First-principles data

Q: What does DFT (r2SCAN) give for NaZnAs [F-43m]?
A: The formation energy is -0.41 eV per atom.

Q: What does DFT (r2SCAN) give for Pb2InTaO6 [R3]?
A: The formation energy is -2.08 eV per atom.

Q: What does DFT (r2SCAN) give for Lu₂PI [R3̄m, No. 166]?
A: The formation energy is -1.31 eV per atom.

Q: What does DFT-PBE give for LuOs3B2 [Imma] (no spin)?
A: The formation energy is -0.32 eV per atom.

Task: estimate the r2SCAN+D4 result for CdBrCl [Pnma, No. 62].
Answer: formation energy -1.23 eV per atom

Q: What does DFT-PBE give for Ta3Os5 [I4/mmm]?
A: The formation energy is -0.10 eV per atom.

Task: estimate the PET-OMat-S (machine-learned potential) result for NbRuRhGa [P4mm].
Answer: formation energy -0.43 eV per atom

Q: What does DFT (r2SCAN) give for SrIr₂GeAs [I4mm, No. 107]?
A: The formation energy is -0.70 eV per atom.

Task: estimate the r2SCAN+U result for PbMnF6 [R-3].
Answer: formation energy -2.59 eV per atom

Q: What does r2SCAN+D3(BJ) give for In₂NAs [Pmc2₁, No. 26] (remark: doubtful: it includes the strain energy of another functional's geometry)?
A: The formation energy is -0.12 eV per atom.

Task: estimate the DFT (r2SCAN) result for TiNbC [R3m, No. 160].
Answer: formation energy -0.66 eV per atom

Q: What does r2SCAN+D4 give for PNCl2 [Ibca]?
A: The formation energy is -0.75 eV per atom.
When P3N3Cl6 (Pnma) is measured, the formation enthalpy is -194.1 kcal/mol (relative to white phosphorus).

Q: What does BLYP give for FeCoPt₂ [Pmmm, No. 47] (remark: doubtful: it includes the strain energy of another functional's geometry)?
A: The formation energy is -0.09 eV per atom.

Q: What does DFT (r2SCAN) give for Na₃Al₂As₃ [Cmcm, No. 63]?
A: The formation energy is -0.61 eV per atom.

Q: What does DFT (r2SCAN) give for Ca₂RhSi₂ [C2/m, No. 12]?
A: The formation energy is -0.76 eV per atom.

Q: What does DFT-PBEsol give for KSnP [P6₃mc, No. 186]?
A: The formation energy is -0.37 eV per atom.

Q: What does DFT (r2SCAN) give for BaAg₂Pb [Pmmn, No. 59]?
A: The formation energy is -0.34 eV per atom.

Q: What does DFT (r2SCAN) give for bismuth orthoniobate (BiNbO₄) [Cmc2₁, No. 36]?
A: The formation energy is -2.28 eV per atom.

Task: estimate the DFT-PBEsol result for CaF2-type PtGa₂.
Answer: formation energy -0.58 eV per atom

Task: estimate the DFT (r2SCAN) result for ZrSiC₂ [P6₃mc, No. 186].
Answer: formation energy -0.11 eV per atom

Q: What does DFT (r2SCAN) give for NaMgSb [P6₃mc, No. 186]?
A: The formation energy is -0.60 eV per atom.

Task: estimate the r2SCAN+rVV10 result for YGa [Cmcm, No. 63].
Answer: formation energy -0.77 eV per atom
In experiments on it, the formation enthalpy is -140 kJ/mol (powder, high-temperature direct synthesis calorimetry).

Q: What does r2SCAN+rVV10 give for CuIn5Te8 [C2]?
A: The formation energy is -0.40 eV per atom.

Q: What does r2SCAN+rVV10 give for YReB₂ [Pnma, No. 62]?
A: The formation energy is -0.58 eV per atom.

Task: estimate the r2SCAN+rVV10 result for LuCuAl [P6̄2m, No. 189].
Answer: formation energy -0.49 eV per atom

Task: estimate the HSE06+D3 result for copper aluminium disulphide (CuAlS₂) [Cmmm, No. 65].
Answer: formation energy -0.89 eV per atom

Q: What does vdW-DF-cx give for rock-salt SnSb [Fm-3m]?
A: The formation energy is -0.02 eV per atom.

Task: estimate the optB86b-vdW result for NaNbI₂Cl₆ [P1̄, No. 2].
Answer: formation energy -1.25 eV per atom

Q: What does HSEsol give for KLiCd₃S₄ [I4̄m2, No. 119]?
A: The formation energy is -0.83 eV per atom.

Q: What does DFT (r2SCAN) give for TaPd₂ [Immm, No. 71]?
A: The formation energy is -0.46 eV per atom.

Task: estimate the r2SCAN+U result for KTiO₂ [I4̄2d, No. 122].
Answer: formation energy -2.55 eV per atom

Q: What does r2SCAN+U give for Rb₂KFeF₅ [Imm2, No. 44]?
A: The formation energy is -2.75 eV per atom.